B1 YN: calculated and measured properties

Volume. Calculations give 14.75 Å³/atom with PBE, 15.21 Å³/atom with BLYP, 14.52 Å³/atom with r2SCAN+D3, 14.3 Å³/atom with PBEsol, 14.52 Å³/atom with MS2, 14.37 Å³/atom with WC, 14.59 Å³/atom with TM, 14.55 Å³/atom with HSE06, 14.35 Å³/atom with revPBE+D3, 14 Å³/atom with LDA, 14.67 Å³/atom with r2SCAN, 14.55 Å³/atom with PBE0, 14.42 Å³/atom with vdW-DF-cx and 14.66 Å³/atom with optB88-vdW. Experiment gives 14.50 Å³/atom (diffraction) and 14.65 Å³/atom (diffraction).

Heat capacity at 300 K. Calculations give 42.2 J/(K mol YN) with r2SCAN, quasi-harmonic to first order, at constant pressure, with the electrons' part, if any, 42.16 J/(K mol YN) with PET-OMAD-S (machine-learned potential), 42.08 J/(K mol YN) with PBEsol and 42.2 J/(K mol YN) with r2SCAN. In the lab it is 39.3 J/(mol K) (heat capacity, 298 K).

Lattice constant a. Calculations give 4.897 Å with revTPSS, 4.82 Å with LDA, 4.855 Å with PBEsol, 4.881 Å with optB86b-vdW, 4.913 Å with BEEF-vdW, 4.931 Å with revPBE, 4.905 Å with PBE, 4.89 Å with r2SCANh, 4.879 Å with r2SCAN+D3, 4.85 Å with HSEsol, 4.896 Å with r2SCAN, 4.882 Å with HSE06, 4.883 Å with PBE0 and 4.983 Å with vdW-DF2. Measurements give 4.877 Å (NaCl type, 296 K).

Direct gap. Calculations give 0.64 eV with optB88-vdW, 0.80 eV with MS2, 0.98 eV with r2SCAN, 1.09 eV with GW (G₀W₀@PBE), 1.55 eV with HSE06, 2.22 eV with PBE0, 1.19 eV with LAK, on the r2SCAN structure, 3.93 eV with M08-HX, 0.60 eV with PBE, 1.26 eV with GW (G₀W₀@LDA), 2.49 eV with r2SCAN0, 1.15 eV with GW (G₀W₀@PBEsol), 1.41 eV with HSEsol and 1.63 eV with GW (G₀W₀@HSE06). Experiment gives 1.45 eV (smallest direct gap, powder, optical absorption edge).

Formation energy. Calculations give -1.883 eV/atom with PBEsol, -1.844 eV/atom with revPBE+D3, -1.811 eV/atom with HSE06, -1.719 eV/atom with PBE, -1.823 eV/atom with PBE0, -1.748 eV/atom with MACE-MPA-0 (machine-learned potential), -1.944 eV/atom with optB86b-vdW, -1.92 eV/atom with the RPA on formation and cohesion (on r2SCAN's orbitals), -2.165 eV/atom with LDA, -1.969 eV/atom with r2SCANh, -1.665 eV/atom with MS-B86bl, -1.959 eV/atom with r2SCAN, -1.789 eV/atom with PET-OMat-S (machine-learned potential) and -1.849 eV/atom with PBE+D3. In the lab it is -301 kJ/mol, or -1.56 eV/atom (formation enthalpy, 298 K).

Entropy at 300 K. Calculations give 42.86 J/(K mol YN) with PET-OMAD-S (machine-learned potential) and 41.92 J/(K mol YN) with PBEsol. In the lab it is 37.7 J/(mol K) (standard entropy, 298 K) and 37.67 J/(mol K) (standard entropy, 298 K).